First-principles data

DFT-PBEsol predicts that the (0 1 0) surface plane of yttrium disulfide (YS2) [C2/m, monoclinic] (6.4 Å slab) has a surface electron affinity of 3.11 eV.

r²SCAN+rVV10 gives PuRb2Se3 [C2/m, monoclinic] a volume of 33.0 Å³/atom.

DFT (r2SCAN) gives Au5HfPd4 [P-1, triclinic] a field gradient Vzz (Hf) of 5.80 ×10²¹ V/m², a quadrupole coupling size (Hf) of 472 MHz and a highest NQR line (Hf) of 100 MHz.

DFT (r2SCAN) predicts that Bi2GeO5 [Cmc21, orthorhombic] (remark: signs depend on the cell's orientation) has a piezoelectric strain coefficient (d15) of -8.0 pC/N, a piezoelectric strain coefficient (d24) of 35.8 pC/N, a piezoelectric strain coefficient (d31) of 0.6 pC/N, a piezoelectric strain coefficient (d32) of 14.2 pC/N and a piezoelectric strain coefficient (d33) of 23.6 pC/N.

DFT-PBEsol gives GaIn2 [I4/mcm, tetragonal] a logarithmic mean energy of the phonons that couple of 5.8 meV, a London penetration depth without defects of 32 nm, a coherence length without defects of 192 nm, a spread of the superconducting gap over the Fermi surface of 22 % and a product of λ and the phonons' mean square energy of 75 meV².

DFT-PBEsol predicts that CaNa3Se4Y [P-43m, cubic] has a bulk modulus of 36 GPa.

HSE06 with independent particles predicts that calcite-type FeBO3 [R-3c] has a Abbe number on HSE06's bands of 17.8, an electronic permittivity by independent particles on HSE06's bands of 3.95 and an absorption coefficient at 193 nm on HSE06's bands of 36.91 per μm.

DFT (r2SCAN) gives the (1 3 0) InOTi3 surface [Cmcm, orthorhombic] a surface energy of 1.57 J/m2.

r²SCAN+rVV10 gives MgSe3V2 [P63/mmc, hexagonal] a largest atomic moment of 2.41 μB, a magnetisation of 0.00 T and a lead of parallel spins over the best other order of -201 meV per magnetic atom.

DFT (r2SCAN) gives the (1 0 0) Ge4Sc5 surface [Pnma, orthorhombic] (terminated by 2 Sc over Ge) a work function of 3.34 eV.

DFT (r2SCAN) predicts that ordered HfAsTe0.5S0.5 [Imm2, orthorhombic] has a volume of 20.8 Å³/atom.

r²SCAN+U gives CrKO7V2 [P2/c, monoclinic] (temperature: 600 K) a median free path (heat carriers) of 7.4 nm, a median speed (heat carriers) of 3.0 km/s and a median lifetime (heat carriers) of 2.2 ps.

DFT (r2SCAN) predicts that Ba2IrPt3Sn4 [P-4m2] has a field gradient Vzz (Ba) of 1.91 ×10²¹ V/m², a field gradient's asymmetry (Ba) of 0.21, a quadrupole coupling size (Ba) of 10.9 MHz and a highest NQR line (Ba) of 5.48 MHz.

hybrid DFT (HSE06) gives a vacant Ga site in CuGaSTe [Cc, monoclinic] (remark: further charges may be stable) a transition level above valence band (-1/-2) of 0.60 eV, a transition level below conduction band (-1/-2) of 1.03 eV, a transition level above valence band (-2/-3) of 1.13 eV and a transition level below conduction band (-2/-3) of 0.49 eV.

DFT (r2SCAN) predicts that Mn3Pd12Cu [P4/mmm] has a calculated band gap of 0.00 eV.

DFT (r2SCAN) predicts that HfTiCo2Ir2Zn2 [P-4m2] has a states at Fermi level with spin-orbit coupling of 0.30 per eV per atom and a cohesive energy with spin-orbit coupling of 4.99 eV/atom.

DFT (r2SCAN) predicts that F6HfSn [Fm-3m, cubic] has a bulk modulus of 55 GPa.

DFT (r2SCAN) gives interstitial F in MgRu2O6 [P42/mnm] (remark: with one O atom pushed out of its site) a volume that one added F atom takes up of 8.6 Å³.

DFT (r2SCAN) predicts that GaZnZr2 [P4/mmm, tetragonal] has a mean Bader basin volume (Zr) of 16.6 Å³, a mean Bader basin volume (Zn) of 19.0 Å³ and a mean Bader basin volume (Ga) of 21.6 Å³.

derived from G0W0 from HSE06 gives Cd2Cs3S6V [C2/c, monoclinic] (start: HSE06) a widening of HSE06's gap by G0W0 of 0.72 eV.

DFT (r2SCAN) gives As2BrLa5O10 [C2/m, monoclinic] a mean electron mass of 1.10 m_e.

vdW-DF3-opt2 gives Br2F4Rb2Te [I4/mmm, tetragonal] an energy of formation of -2.11 eV/atom.

HSE06 + spin-orbit coupling predicts that electron carriers in BH6KN2 [P21, monoclinic] has a highest power factor over relaxation time (300 K) of 11 ×10¹⁰ W/(m K² s), a highest power factor over relaxation time (600 K) of 26 ×10¹⁰ W/(m K² s) and a highest power factor over relaxation time (900 K) of 40 ×10¹⁰ W/(m K² s).

DFT (r2SCAN) predicts that ordered BaZr0.25Ti0.75O3 [I4mm, tetragonal] has a powder d of 6.76 pm/V, a largest d with pump and harmonic polarised alike of 8.10 pm/V and a Miller ratio of 0.086 pm/V.

MACE-MPA-0 (machine-learned potential) predicts that AcK2ScSe4 [P2/m, monoclinic] has a lowest optical phonon at the zone centre (negative if imaginary) of 57.59 cm⁻¹.

DFT (r2SCAN) gives α-GeTe [R3m] a shear modulus of 24 GPa and a Young's modulus of 57 GPa. Measurements on it find a shear modulus of 20 GPa (resonant ultrasound spectroscopy at room temperature) and a Young's modulus of 58.5 GPa (rhombohedral, ceramic, 300 K, derived from ultrasonic sound velocities).

PBEsol+DMFT predicts that 1T-vanadium(IV) selenide (P = 1.5 GPa) has a largest lasting moment of a d shell in the paramagnet of 0.626 μB, a largest instantaneous moment of a d shell of 1.939 μB and a mass enhancement of the quasiparticles of 1.607.

r²SCAN+rVV10 gives C4H24Cl2N8NiO8S4 [P-1, triclinic] (remark: doubtful) a mean electron mass of 9.00 m_e.

revTPSS gives S5Sc7Se3 [R3m, rhombohedral] a density of 4.06 g/cm³ and a states at Fermi level of 0.40 per eV per atom.

r²SCAN+rVV10 gives Cs2PaS6Sc2 [C2/m, monoclinic] an energy above hull of 9 meV/atom, a cohesive energy of 5.22 eV/atom, a density of 4.07 g/cm³ and a formation energy with spin-orbit coupling of -2.007 eV/atom.

r²SCAN+U and HSE06 gives tetragonal strontium nickel tungstate a static permittivity of 19.2. When Sr(Ni0.5W0.5)O3 (alloy, I4/m) is measured, the static permittivity is 18.3 (ceramic, at 8.4 GHz).

r²SCAN+U gives O5PuRb4 [I4/m, tetragonal] an energy above hull of 6 meV/atom and a density of 4.73 g/cm³.